[r²SCAN] B2 HfRu in Pm-3m: computed band gap = 0.0 eV
[r²SCAN] RbGdSe2 in R-3m: volume = 31 Å³ per atom [experiment: volume = 30.84 Å³/atom (153 K, diffraction)]
[HSEsol] KSnAs in R3m: volume = 31 Å³ per atom [experiment: KSnAs (P63mc): volume = 31.21 Å³/atom (diffraction)]
[r2SCAN+rVV10] CdMn4Se5 in I-4: energy above competing phases = 23 meV/atom
[PET-OMAD-S (machine-learned potential)] In3GaSb2P2 in Cmm2: lowest optical phonon at the zone centre (negative if imaginary) = 41.08 cm⁻¹
[GGA-PBE] CsPd2BiSb in I4mm: density = 7.03 g/cm³, energy above competing phases = 46 meV/atom, cohesive energy = 3.04 eV/atom, states at Fermi level = 0.51 per eV per atom
[r2SCAN+rVV10] cubic RbMgCl3: density = 2.92 g/cm³, energy above competing phases = -9 meV/atom, cohesive energy = 3.62 eV/atom [experiment: RbMgCl3 (6H, P63/mmc): density = 2.77 g/cm³ (single crystal)]
[r²SCAN] SrNiC2 in Amm2, (102) surface, spin-paired calculation: surface energy = 0.9 J/m²
[r2SCAN+U] CsCr2F6 in C2: density = 3.55 g/cm³, energy above competing phases = 61 meV/atom
[HSE] LiHgTa2O6 in R-3: computed least direct gap = 4.25 eV
[GGA-PBE] PdO2 in Pbcn: density = 7.10 g/cm³, energy above competing phases = 52 meV/atom, cohesive energy = 3.63 eV/atom [experiment: PdO2 (rutile, P42/mnm): density = 7.44 g/cm³ (powder, pycnometric)]
[r²SCAN] WNbGeSi3 in P4mm: lowest optical phonon at the zone centre (negative if imaginary) = 145.4 cm⁻¹, resistivity from phonons at 300 K (along c) = 48.24 μΩ cm, electron-phonon coupling constant λ = 0.207, electrons' mean free path at 300 K = 13.59 nm
[GGA-PBE] AuAg in R-3m: volume = 18 Å³ per atom
[GGA-PBEsol] rutile SnO2 in P42/mnm, at 1.5 GPa: change in volume = -0.780 %
[GGA-PBEsol] Pb4Hf2ZrNbO12 in I4/mmm: computed band gap = 0.0 eV
[r²SCAN] LuTiO3 in R3c: largest atomic moment = 0.62 μB, magnetisation = 0.00 T, lead of parallel spins over the best other order = -4 meV per magnetic atom
[r²SCAN] Sr2LaAl2NbO9 in P-3m1: net moment = 0.0 μB per atom
[PBE0] Cs2LiLuF6 in Fm-3m: computed least direct gap = 10.02 eV, density = 5.42 g/cm³, energy above competing phases = 41 meV/atom
[PW91] rock-salt TaC: volume = 11 Å³ per atom [experiment: volume = 11.04 Å³/atom (diffraction)]
[r2SCAN+rVV10] Ca2SnS4 in Pnma: volume = 26 Å³ per atom
[r²SCAN] Mg2BeC in P63/mmc: volume = 13 Å³ per atom
[HSE] rhombohedral Al4C3: computed band gap = 2.2 eV [experiment: band gap = 3.0 eV (approximate value)]
[HSE] Pb2(C2O4)Cl2 in C2/m: computed least direct gap = 4.31 eV
[r²SCAN] CsFe2AsSe in I4mm: largest atomic moment = 3.02 μB, magnetisation = 0.00 T, lead of parallel spins over the best other order = -283 meV per magnetic atom
[GGA-PBEsol] CaMgCu2Ge2 in P4/nmm: volume = 18 Å³ per atom
[TPSS] GaBNP in P3m1, +1.2% biaxial strain in the (0001) plane: volume = 12 Å³ per atom
[GGA-PBEsol] Li2AuAl3 in P3m1: energy of formation = -0.3 eV per atom
[r2SCAN+rVV10] RbSc2F7 in I4/mmm: bulk modulus = 67 GPa
[LDA] UMnSbN in P4/nmm, compare: mixture: computed band gap in LDA = 0.00 eV
[PET-OMat-S (machine-learned potential)] TaNbN2 in Pmm2: shear modulus (Hill average) = 219.9 GPa, Young's modulus (Hill average) = 540.2 GPa, Poisson's ratio (Hill average) = 0.228, longitudinal speed of sound in a polycrystal = 7.415 km/s, transverse speed of sound in a polycrystal = 4.400 km/s, elastic Debye temperature = 651.7 K
[r2SCAN+rVV10] CuMg2IBr4 in P21/m: net moment = 0.0 μB per atom
[r²SCAN] NdMg2Ni in Cmcm: density = 4.65 g/cm³, energy above competing phases = 106 meV/atom, states at Fermi level = 0.61 per eV per atom